Simulation summary

HSE06+BSE gives MgSc$_2$O$_4$ (space group R3m) a binding energy E$_b$ of the lowest-energy direct exciton of 0.814 eV, a lowest bright exciton energy of 5.126 eV and a real part of the complex refractive index at 589 nm with excitonic effects of 1.949.

HSE06+BSE gives AgSnGaF$_6$ (space group P3) (ε$_{biax}$ = -1.5% in the (0001) plane) a binding energy E$_b$ of the lowest-energy direct exciton of 2.039 eV, a lowest bright exciton energy of 4.511 eV and a real part of the complex refractive index at 589 nm with excitonic effects of 1.921.

Experiment gives BaMgF4 (Cmc21) a refractive index of 1.4529 (single crystal, at 480.125 nm, least principal value, 295 K). HSE06+BSE gives BaMgF4 (space group Cmcm) a binding energy E$_b$ of the lowest-energy direct exciton of 1.259 eV, a lowest bright exciton energy of 8.192 eV and a real part of the complex refractive index at 589 nm with excitonic effects of 1.546.

HSE06+BSE gives C$_5$H$_3$BrN$_2$Se$_2$ (space group P1) (at a pressure of 4 GPa) a binding energy E$_b$ of the lowest-energy direct exciton of 0.599 eV and a lowest bright exciton energy of 2.549 eV.

G0W0+BSE gives Li$_6$PO$_5$I (space group F$\bar{4}$3m) ((001) biaxial strain, ε$_∥$ = +3%, ε$_⊥$ = 0) a binding energy E$_b$ of the lowest-energy direct exciton of 0.750 eV, a lowest bright exciton energy of 7.286 eV and a real part of the complex refractive index at 589 nm with excitonic effects of 1.750.

In the lab, unstrained Tl2SiF6 (Fm-3m) shows a refractive index of 1.546 (powder, at 589 nm, grain immersion in white light). HSE06+BSE gives Tl$_2$SiF$_6$ (space group Fm$\bar{3}$m) (at the lattice parameters of Cs$_2$SiF$_6$) a binding energy E$_b$ of the lowest-energy direct exciton of 1.326 eV, a lowest bright exciton energy of 5.283 eV and a real part of the complex refractive index at 589 nm with excitonic effects of 1.708.

HSE06+BSE predicts that C$_{10}$H$_{24}$As$_2$O$_4$ (space group C2/m) has a binding energy E$_b$ of the lowest-energy direct exciton of 2.564 eV.

HSE06+BSE gives RbBrF$_6$ (space group R$\bar{3}$m) a binding energy E$_b$ of the lowest-energy direct exciton of 2.791 eV and a lowest bright exciton energy of 3.055 eV.

Experimentally, unstrained BeO (hexagonal, P63mc) has a refractive index of 1.719 (293 K). Experimentally, unstrained BeO (wurtzite, P63mc) has an exciton binding energy of 175 meV. HSE06+BSE gives α-BeO (ε$_{biax}$ = +1% in the (10$\bar{1}$0) plane) a binding energy E$_b$ of the lowest-energy direct exciton of 0.648 eV, a lowest bright exciton energy of 8.748 eV and a real part of the complex refractive index at 589 nm with excitonic effects of 1.791.

G0W0+BSE gives SrCF (space group C2/m) (ε$_{biax}$ = -1.5% in the (001) plane) a binding energy E$_b$ of the lowest-energy direct exciton of 1.475 eV, a lowest bright exciton energy of 5.761 eV and a real part of the complex refractive index at 589 nm with excitonic effects of 1.683.

In the lab, SiO2 (quartz, P3121) at ambient pressure shows a refractive index of 1.544 (optical frequencies). In the lab, SiO2 (α-quartz, P3121) at ambient pressure shows an exciton binding energy of 0.6 eV (single crystal, approximate, absorption edge minus first exciton peak). HSE06+BSE predicts that SiO2 (space group I-42d) (at 6 GPa) has a binding energy E$_b$ of the lowest-energy direct exciton of 1.363 eV and a real part of the complex refractive index at 589 nm with excitonic effects of 1.570.

HSE06+BSE predicts that BCl3 (space group P63/m) has a binding energy E$_b$ of the lowest-energy direct exciton of 3.564 eV, a lowest bright exciton energy of 4.606 eV and a real part of the complex refractive index at 589 nm with excitonic effects of 1.696.

HSE06+BSE predicts that ordered In$_{0.5}$Al$_{0.5}$Cl$_3$ (space group C2) ((001) biaxial strain, ε$_∥$ = +1%, ε$_⊥$ = 0) has a binding energy E$_b$ of the lowest-energy direct exciton of 1.324 eV, a lowest bright exciton energy of 4.192 eV and a real part of the complex refractive index at 589 nm with excitonic effects of 1.938.

G0W0+BSE predicts that CsCaCO$_3$F (space group P$\bar{6}$m2) has a binding energy E$_b$ of the lowest-energy direct exciton of 1.801 eV and a real part of the complex refractive index at 589 nm with excitonic effects of 1.653.

HSE06+BSE gives Rb$_2$Ag$_2$ZrSe$_4$ (space group C222) a binding energy E$_b$ of the lowest-energy direct exciton of 0.440 eV.

HSE06+BSE gives SrY$_2$F$_8$ (space group C2/m) a binding energy E$_b$ of the lowest-energy direct exciton of 1.684 eV, a lowest bright exciton energy of 7.814 eV, a strong-absorption edge at α = 10 × 10⁴ cm⁻¹ of 7.973 eV, a R at 589 nm of 5.745 %, a real part of the complex refractive index at 589 nm of 1.631 and a real part of the complex refractive index at 193 nm of 1.855.

HSE06+BSE predicts that CsBrF$_2$ (space group R$\bar{3}$m) has a binding energy E$_b$ of the lowest-energy direct exciton of 4.131 eV and a lowest bright exciton energy of 2.850 eV.

Measurements on Cu3TaS4 (P-43m) find a refractive index of 2.45 (film, at 477 nm, optical interference fringes). G0W0+BSE gives sulvanite-type Cu3TaS4 (space group P-43m) a binding energy E$_b$ of the lowest-energy direct exciton of 0.491 eV, a lowest bright exciton energy of 3.166 eV and a real part of the complex refractive index at 589 nm with excitonic effects of 2.754.

HSE06+BSE gives CaFe$_2$HfO$_6$ (space group R3) (remark: not the ground state) a binding energy E$_b$ of the lowest-energy direct exciton of 0.676 eV, a lowest bright exciton energy of 3.610 eV and a real part of the complex refractive index at 589 nm with excitonic effects of 2.233.

G0W0+BSE gives LiCu$_2$TaSe$_4$ (space group P$\bar{4}$2m) a binding energy E$_b$ of the lowest-energy direct exciton of 0.563 eV.

HSE06+BSE predicts that BaTaNbO$_6$ (space group Cm) (uniaxial strain ∥ [001]: -0.75%) has a binding energy E$_b$ of the lowest-energy direct exciton of 1.120 eV, a lowest bright exciton energy of 4.407 eV and a real part of the complex refractive index at 589 nm with excitonic effects of 2.076.

HSE06+BSE predicts that RbCaSbI$_6$ (space group P312) has a binding energy E$_b$ of the lowest-energy direct exciton of 0.761 eV and a lowest bright exciton energy of 2.470 eV.

HSE06+BSE gives ordered Cs$_{0.5}$Rb$_{0.5}$GaS$_2$ (space group C2) a binding energy E$_b$ of the lowest-energy direct exciton of 0.722 eV and a real part of the complex refractive index at 589 nm with excitonic effects of 2.142.

HSE06+BSE gives Mg$_2$ZrPbO$_6$ (space group R3) (ε$_{biax}$ = +2% in the (0001) plane) a binding energy E$_b$ of the lowest-energy direct exciton of 0.601 eV, a lowest bright exciton energy of 3.238 eV and a real part of the complex refractive index at 589 nm with excitonic effects of 2.245.

In experiments on Ca2Nb2O7 (phase not stated), the refractive index is 1.97 (single crystal, least principal value). HSE06+BSE predicts that Ca$_2$Nb$_2$O$_7$ (space group C2/m) has a binding energy E$_b$ of the lowest-energy direct exciton of 1.552 eV, a lowest bright exciton energy of 4.336 eV and a real part of the complex refractive index at 589 nm with excitonic effects of 1.979.

HSE06+BSE predicts that ordered WAl$_{0.5}$In$_{0.5}$O$_4$ (space group Cm) has a binding energy E$_b$ of the lowest-energy direct exciton of 1.077 eV.

Measurements on ZrO2 (tetragonal, P42/nmc) find a refractive index of 2.05 (film, visible region, approximate). G0W0+BSE gives t-ZrO$_2$ (ε$_{biax}$ = +2% in the (100) plane) a binding energy E$_b$ of the lowest-energy direct exciton of 0.376 eV, a lowest bright exciton energy of 5.350 eV and a real part of the complex refractive index at 589 nm with excitonic effects of 2.334.

In the lab, ZrSiO4 (zircon) shows a refractive index of 1.923 (at 589 nm, birefringent). HSE06+BSE gives ZrSiO$_4$ (space group P4/nbm) a binding energy E$_b$ of the lowest-energy direct exciton of 0.789 eV, a lowest bright exciton energy of 4.527 eV and a real part of the complex refractive index at 589 nm with excitonic effects of 2.054.

HSE06+BSE gives SrMg$_2$Zr$_2$O$_7$ (space group Imm2) (at the lattice parameters of SrMg$_2$Ti$_2$O$_7$) a binding energy E$_b$ of the lowest-energy direct exciton of 0.589 eV, a lowest bright exciton energy of 4.859 eV and a real part of the complex refractive index at 589 nm with excitonic effects of 2.007.

HSE06+BSE predicts that GeClF$_3$ (space group Cmc2$_1$) (at a pressure of 3 GPa) has a binding energy E$_b$ of the lowest-energy direct exciton of 2.268 eV, a lowest bright exciton energy of 5.315 eV and a real part of the complex refractive index at 589 nm with excitonic effects of 1.609.

G0W0+BSE predicts that C$_{12}$H$_{14}$Cl$_2$N$_2$O$_8$ (space group P$\bar{1}$) has a binding energy E$_b$ of the lowest-energy direct exciton of 1.171 eV and a real part of the complex refractive index at 589 nm with excitonic effects of 1.635.

G0W0+BSE predicts that ZrGeO$_4$ (space group P4/nbm) (ε$_{biax}$ = +1% in the (001) plane) has a binding energy E$_b$ of the lowest-energy direct exciton of 0.669 eV, a lowest bright exciton energy of 4.783 eV and a real part of the complex refractive index at 589 nm with excitonic effects of 2.230.